First-principles data

According to PET-OMAD-S (machine-learned potential), CuIr intermetallic (#187) has a second-order elastic constant C44 of 67.78 GPa, a ν (Hill average) of 0.329, a longitudinal sound speed in the polycrystalline material of 4.810 km/s, a vt (polycrystal) of 2.429 km/s and a Debye characteristic temperature from elastic data of 345.1 K.
At the PBEsol level, delafossite copper scandium oxide (#166) shows a second-order elastic constant C44 of 18.84 GPa, a Γ-point frequency of the computational cell's topmost phonon branch of 692.8 cm^-1, a ν (Hill average) of 0.359, a longitudinal sound speed in the polycrystalline material of 6.739 km/s, a vt (polycrystal) of 3.161 km/s and a Debye characteristic temperature from elastic data of 455.2 K.
According to LDA, L12 TiIr₃ has a second-order elastic constant C44 of 264.3 GPa, a ν (Hill average) of 0.263, a longitudinal sound speed in the polycrystalline material of 5.682 km/s, a vt (polycrystal) of 3.223 km/s and a Debye characteristic temperature from elastic data of 444.6 K.
According to PBEsol, ScNi (Pm-3m) (at 12 GPa) has a second-order elastic constant C44 of 66.63 GPa, a ν (Hill average) of 0.338, a longitudinal sound speed in the polycrystalline material of 6.323 km/s, a vt (polycrystal) of 3.131 km/s and a Debye characteristic temperature from elastic data of 433.9 K.
According to PBEsol, zincblende indium monophosphide (#216) (external pressure of 4 GPa) has a second-order elastic constant C44 of 43.62 GPa, a ν (Hill average) of 0.334, a longitudinal sound speed in the polycrystalline material of 5.027 km/s, a vt (polycrystal) of 2.509 km/s and a Debye characteristic temperature from elastic data of 290.4 K. Experimentally, InP (F-43m) at ambient pressure has a C44 of 45.6 GPa, a Poisson's ratio of 0.36, a longitudinal speed of sound of 4.99 km/s, a transverse speed of sound of 3.1 km/s and a Debye temperature of 422 K (300 K, calorimetric).
According to PBEsol, NaNCO (#160) has a second-order elastic constant C44 of 0.22 GPa.
At the PBEsol level, the lead tin selenide PbSnSe₂ (#166) shows a second-order elastic constant C44 of 50.02 GPa, a ν (Hill average) of 0.258, a longitudinal sound speed in the polycrystalline material of 3.631 km/s, a vt (polycrystal) of 2.074 km/s and a Debye characteristic temperature from elastic data of 227.7 K.
At the PBEsol level, LaZn intermetallic (#221) shows a second-order elastic constant C44 of 39.36 GPa, a ν (Hill average) of 0.284, a longitudinal sound speed in the polycrystalline material of 3.633 km/s, a vt (polycrystal) of 1.995 km/s and a Debye characteristic temperature from elastic data of 226.2 K.